DFT results

crystal; space group; case; lab value; theory; remark; result
Fm-3m SrS(100) on Fd-3m La2Zr2O7(110); -; -; -; r2SCAN+rVV10 with HSE06 band edges; -; "valence band lineup (SrS measured from La2Zr2O7) 1.40 eV; conduction band lineup (SrS measured from La2Zr2O7) -0.726 eV"
YPtZnAl2; I4mm; -; -; DFT-HSE06; -; lowest optical phonon frequency at Γ (imaginary shown as negative) 83.75 1/cm
Sr4GeN4; C2/c; -; -; r2SCAN+rVV10; -; magnetization M 0.00 μB/atom
RbTl2In3F12; R-3m; -; -; DFT-HSE06; -; "theoretical smallest direct gap 5.28 eV; bandgap calculated with spin–orbit coupling (SOC) 5.15 eV; theoretical minimum vertical band gap in the presence of SOC 5.24 eV"
Ba4CuAgAu2O8; I4/mmm; -; -; OFR2; doubtful: the average over energy may be far from the value at the Fermi level itself, and can even change the other way; electronic DOS in a window of about ±0.4 eV centered on the Fermi energy 0.685 states/eV per atom
Rb5InC2O6F2; Pm; -; -; DFT-r2SCAN; without LO-TO splitting; highest phonon wavenumber at q = 0 (without LO–TO splitting) 1472 1/cm
Th2ScBi2Se; P-3m1; -; -; r2SCAN+rVV10; -; E_f -1.11 eV per atom
IrGe2; Pnnm; -; -; DFT (LDA); -; average volume per atom 16.8 Å³ per atom
Ge2Nb2O7; P21; -; -; DFT-r2SCAN; -; "convex hull distance ΔE_hull 125 meV/atom; atomization energy per atom 5.89 eV per atom; density 4.88 g/cc"
KSe3; C2; -; -; r2SCAN+rVV10; -; K_0 14 GPa
HfNb2C2; Immm; -; -; DFT-PBEsol; -; ρ(300 K) 15.8 uOhm cm
Tl2TiF6; P-3m1; (10-11) surface; -; r2SCAN+U+rVV10; -; surface energy γ 0.28 J/m2
Li2TlPO4; I-42m; -1% axial strain in the [100] direction; -; LDA+SOC; -; lowest optical phonon frequency at Γ (imaginary shown as negative) 61.60 1/cm
LaZnAl6; P4/mmm; -; -; DFT-r2SCAN; -; K_0 73 GPa
manganese hexacyanoosmate(II); P-31m; -; -; DFT-r2SCAN; -; "phonon free energy at 50 K 103 meV/atom; phonon free energy at 100 K 101 meV/atom; phonon free energy at 200 K 92 meV/atom; phonon free energy at 298 K 76 meV/atom; phonon free energy at 600 K -6 meV/atom; phonon free energy at 1000 K -164 meV/atom"
Mn2TaSe6; C2/m; -; -; r2SCAN+rVV10; -; "saturation magnetization 0.40 T; electron spin polarisation at ε_F 77 %"
LaPtGe3; I4mm; -; -; PET-OMAD-S (machine-learned potential); -; lowest optical phonon frequency at Γ (imaginary shown as negative) 47.85 1/cm
BaCu2Se2; I4/mmm; -; BaCu2Se2 (Pnma): band gap = 1.63 eV (diffuse reflectance); DD-r2SCANH with spin-orbit coupling; -; theoretical VBM–CBM gap 1.20 eV
Ba3Sr4Ca; Immm; -; -; DFT-r2SCAN; -; E_f 0.07 eV per atom
Mn2Ti3S8; C2/m; -; -; DFT-r2SCAN; -; magnetization M 0.00 μB/atom
Cd2WMoN4; P-6m2; in the Zn2WMoN4 lattice; -; DFT-r2SCAN; -; "⟨d_NN⟩ 2.111 Å; Cd-site bond length averaged over the 6 nearest neighbours 2.240 Å"
clinoenstatite (MgSiO3); P21/c; electrons; -; HSE06 + spin-orbit coupling; -; "thermoelectric power (TEP) at 300 K with doping of 1e+18 per cubic centimetre -386 μV/K; thermoelectric power (TEP) at 300 K with doping of 1e+19 per cubic centimetre -197 μV/K; thermoelectric power (TEP) at 300 K with doping of 1e+20 per cubic centimetre -60 μV/K"
I-42d CuAlTe2(001) on F-43m CuI(100), fit 2; -; -; -; r2SCAN+rVV10; not checked against measurements; "valence band lineup (CuAlTe2 measured from CuI) -0.26 eV; conduction band lineup (CuAlTe2 measured from CuI) -0.23 eV"
CaMnInBr5; C2/c; -; -; r2SCAN+U+rVV10; -; "shortest Mn–Br bond length 2.51 Å; shortest Ca–Br bond length 2.79 Å; shortest In–Br bond length 3.10 Å"
BC8 silicon; -; -2.4% (001) biaxial strain; -; vdW-DF2; -; "energy relative to the unstrained structure 13.91 meV/atom; mean in-plane stress σ_∥ (positive = tensile) -4.778 GPa"
Ir3Pt2Sn4Bi2; P-3m1; -; -; DFT-r2SCAN; -; E_f -0.31 eV per atom
amorphous HfO2 with a crystalline Ir3Zr overlayer, with 2 interfacial O atoms per nm²; -; -; -; r2SCAN with HSE06 band edges; "a learned potential made the glass; doubtful"; barrier height Φ_Bp 3.43 eV
Cu3Zn2Al8; Cmmm; -; -; DFT-r2SCAN; -; "reflectance (λ = 450 nm) 70 %; reflectance (λ = 550 nm) 70 %; reflectance (λ = 633 nm) 63 %; reflectance (λ = 650 nm) 62 %"
Bi2Se3(0001) (R-3m) with a Li2CeP2(0001) (P-3m1) overlayer; -; -; -; r2SCAN+rVV10; -; "work of separation per unit area 0.418 J/m2; shortest interatomic distance across the interface 2.62 Å; interface dipole potential step ΔV -1.01 eV"
Hf2AuAl3; R-3m; -; -; DFT-r2SCAN; -; "density 10.19 g/cc; formation energy with respect to competing phases -22 meV/atom; atomization energy per atom 5.08 eV per atom; N(E_F) 0.44 per eV per atom"
Sr2Cu; Pnnm; -; -; DFT-r2SCAN; -; average volume per atom 40.3 Å³ per atom
CaIr3Si2; Imma; 193Ir Mössbauer spectrum; -; DFT-r2SCAN; -; average isomer shift relative to Ir metal -0.32 mm/s